First-principles data

| Formula | Symmetry | System | expt. | Method | Result |
|---|---|---|---|---|---|
| Sc6CoRu | I4/mmm | - | - | r2SCAN meta-GGA | B_0 74 GPa |
| MnPt5Cu2 | I4/mmm | - | - | r2SCAN meta-GGA | Fermi-level density of states 0.59 per eV per atom |
| grumiplucite (Bi2HgS4) | C2/m | hole carriers | - | HSE06 + SOC | Seebeck coefficient (1e+18 cm⁻³ doping, 600 K) 608 μV/K; Seebeck coefficient (1e+19 cm⁻³ doping, 600 K) 413 μV/K; Seebeck coefficient (1e+20 cm⁻³ doping, 600 K) 240 μV/K; Seebeck coefficient (1e+21 cm⁻³ doping, 600 K) 136 μV/K |
| Pb2SeTe | Pmc2_1 | - | PbSe0.5Te0.5 (alloy, Fm-3m): band gap 0.3 eV (300 K, optical gap) | SCAN0 | calculated smallest valence-to-conduction band gap at the same k-point 2.309 eV |